Simulation summary

ZrSrO₃ in #74 was studied in r2SCAN+U, where its computed least direct gap equals 4.27 eV.

Within r2SCAN+D4, Cd₂At₂I₂O₁₂ in #4 is found to have a computed least direct gap of 3.51 eV.

PdCl₃ in #71 was studied in HSE, where its computed least direct gap equals 0.31 eV.

OsOF3 in P42/mnm was studied in r2SCAN+rVV10, where its computed least direct gap equals 0.95 eV.

Within HSE, BPS₄ in #82 is found to have a computed least direct gap of 3.40 eV. In experiments on BPS4 (alloy, Ibam), the band gap is 3.3 eV (UV-vis-NIR spectroscopy).

Within r2SCAN0, CsPF₆ in #148 is found to have a computed least direct gap of 11.49 eV, a density of 3.62 g/cm³ and an energy above competing phases of -245 meV/atom.

SbAsO₃ in #14 was studied in r²SCAN, where its computed least direct gap equals 4.04 eV.

Within HSE, CdPo in #216 is found to have a computed least direct gap of 0.18 eV.

Within HSE, Pb₂C₂O₄Br₂ in #12 is found to have a computed least direct gap of 4.01 eV.

Sn₂Sr₃NaK in #160 was studied in HSE, where its computed least direct gap equals 0.96 eV.

SnZnO₃ in #160 was studied in HSE, where its computed least direct gap equals 0.43 eV, its density equals 5.72 g/cm³ and its energy above competing phases equals 208 meV/atom. In experiments on SnZnO3 (R-3), the band gap is 3.7 eV (powder, optical absorption).

Bi₂TeO₆ in #64 was studied in r²SCAN, where its computed least direct gap equals 2.05 eV.

LiKSiF₆ in #149 was studied in r2SCANh, where its computed least direct gap equals 9.54 eV, its density equals 2.58 g/cm³ and its energy above competing phases equals 8 meV/atom.

β-PtO2 in Pnnm was studied in HSE06+D3, where its computed least direct gap equals 2.10 eV, its density equals 12.13 g/cm³ and its energy above competing phases equals -175 meV/atom. When PtO2 (P-3m1) is measured, the density is 10.2 g/cm³.

ilmenite-type CdGeO₃ was studied in HSE, where its computed least direct gap equals 3.34 eV.

Within HSE, fergusonite YNbO4 in C2/c is found to have a computed least direct gap of 5.44 eV, a density of 5.56 g/cm³ and an energy above competing phases of -99 meV/atom. When it is measured, the optical gap is 4.4 eV (at an unstated temperature, from Tauc plots of transmittance, on a single crystal) and the density is 5.52 g/cm³.